- FeGe(OH)$_{6}$ (space group P1): PBE+D3 (remark: D3 may have made this false) polycrystalline shear modulus G 51.1 GPa, E$_{iso}$ 128 GPa, isotropic transverse contraction ratio 0.250
- Ni$_{3}$Sn$_{4}$ (space group C2/m): PBE0 polycrystalline shear modulus G 55.4 GPa, E$_{iso}$ 144 GPa, isotropic transverse contraction ratio 0.296, C11 210 GPa, C12 82.9 GPa, C13 66.6 GPa [experiment: shear modulus = 50 GPa (293 K, from Young's modulus and Poisson's ratio measured in compression), Young's modulus = 135.3 GPa (nanoindentation), Poisson's ratio = 0.33 (monoclinic)]
- siderite (FeCO3) (space group R-3c): r2SCAN+rVV10 polycrystalline shear modulus G 48.5 GPa, E$_{iso}$ 129 GPa, isotropic transverse contraction ratio 0.335, C11 237 GPa, C12 124 GPa, C13 87.7 GPa [experiment: shear modulus = 51 GPa (siderite), Poisson's ratio = 0.32 (siderite), C11 = 229 GPa (by Brillouin spectroscopy), C12 = 112 GPa (by Brillouin spectroscopy), C13 = 75 GPa (by Brillouin spectroscopy); FeCO3 (siderite, R-3c): Young's modulus = 125 GPa (film, 298 K, average, polycrystalline corrosion scale grown on carbon steel, Vickers micro-indentation)]
- half-Heusler titanium cobalt antimonide (space group F$\bar{4}$3m): PBE polycrystalline shear modulus G 75.8 GPa, E$_{iso}$ 193 GPa, isotropic transverse contraction ratio 0.273, C11 260 GPa, C12 82.7 GPa, C13 82.7 GPa [experiment: Young's modulus = 196 GPa (sound velocities)]
- spinel cadmium selenochromite (space group Fd$\bar{3}$m): rev-vdW-DF2 polycrystalline shear modulus G 24.1 GPa, E$_{iso}$ 65.0 GPa, isotropic transverse contraction ratio 0.346, C11 91.1 GPa, C12 60.2 GPa, C13 60.2 GPa
- B2 cobalt monoaluminide: BLYP polycrystalline shear modulus G 100 GPa, E$_{iso}$ 250 GPa, isotropic transverse contraction ratio 0.247, C11 272 GPa, C12 111 GPa, C13 111 GPa [experiment: Young's modulus = 294 GPa (B2)]
- nickel(II) orthosilicate spinel: BLYP polycrystalline shear modulus G 85.1 GPa, E$_{iso}$ 221 GPa, isotropic transverse contraction ratio 0.299, C11 294 GPa, C12 127 GPa, C13 127 GPa [experiment: shear modulus = 106 GPa (spinel, single crystal, 298 K), C11 = 366 GPa (single crystal, 293 K, Brillouin spectroscopy), C12 = 155 GPa (single crystal, 293 K, Brillouin spectroscopy); Ni2SiO4 (olivine, Pnma): Poisson's ratio = 0.29 (single crystal, 298 K, Hill average of single-crystal constants, Brillouin scattering)]
- chalcopyrite CuInSe2 (space group I-42d): r2SCAN+D3 polycrystalline shear modulus G 23.3 GPa, E$_{iso}$ 62.3 GPa, isotropic transverse contraction ratio 0.339, C11 82.2 GPa, C12 55.1 GPa, C13 55.4 GPa [experiment: shear modulus = 21.81 GPa (polycrystal, 295 K, from pulse-echo speeds of sound), Young's modulus = 68.8 GPa (chalcopyrite, ultrasound), Poisson's ratio = 0.35 (polycrystal, 295 K, from pulse-echo speeds of sound)]
- wurtzite-derived beryllium silicon nitride: r²SCAN polycrystalline shear modulus G 188 GPa, E$_{iso}$ 446 GPa, isotropic transverse contraction ratio 0.185, C11 527 GPa, C12 125 GPa, C13 79.3 GPa
- RuO2 (space group Pa-3): r2SCANh polycrystalline shear modulus G 160 GPa, E$_{iso}$ 408 GPa, isotropic transverse contraction ratio 0.272, C11 468 GPa, C12 213 GPa, C13 213 GPa
- CuSe$_{3}$Br (space group Pmna): PBE+D3 polycrystalline shear modulus G 13.9 GPa, E$_{iso}$ 34.9 GPa, isotropic transverse contraction ratio 0.259, C11 74.7 GPa, C12 11.4 GPa, C13 23.6 GPa
- Eu (space group Im-3m): HSEsol polycrystalline shear modulus G 9.81 GPa, E$_{iso}$ 23.6 GPa, isotropic transverse contraction ratio 0.203 [experiment: Eu (bcc, Im-3m): shear modulus = 7.9 GPa (300 K), Young's modulus = 18.2 GPa, Poisson's ratio = 0.152]
- Sr$_{2}$Co$_{2}$O$_{5}$ (space group Ima2): PBE0 polycrystalline shear modulus G 51.9 GPa, E$_{iso}$ 134 GPa, isotropic transverse contraction ratio 0.288, C11 154 GPa, C12 83.2 GPa, C13 68.1 GPa
- boron nitride (space group F$\bar{4}$3m): revPBE+D3 polycrystalline shear modulus G 395 GPa, E$_{iso}$ 882 GPa, isotropic transverse contraction ratio 0.115, C11 795 GPa, C12 175 GPa, C13 175 GPa [experiment: shear modulus = 409 GPa (cubic, isotropic average), Young's modulus = 833 GPa (zincblende), Poisson's ratio = 0.12 (cubic, polycrystal, 298 K), C11 = 820 GPa (cubic, 298 K), C12 = 190 GPa (cubic (c-BN))]
- dipotassium magnesium dicarbonate (space group R$\bar{3}$m): SCAN polycrystalline shear modulus G 20.3 GPa, E$_{iso}$ 55.4 GPa, isotropic transverse contraction ratio 0.366, C11 191 GPa, C12 56.1 GPa, C13 35.5 GPa
- AlTi4N3 (space group P63/mmc): SCAN polycrystalline shear modulus G 164 GPa, E$_{iso}$ 392 GPa, isotropic transverse contraction ratio 0.194, C11 441 GPa, C12 110 GPa, C13 109 GPa [experiment: shear modulus = 127 GPa (polycrystal, 295 K, ultrasonic pulse-echo), Young's modulus = 310 GPa (polycrystal, less than 1 vol% TiN), Poisson's ratio = 0.22]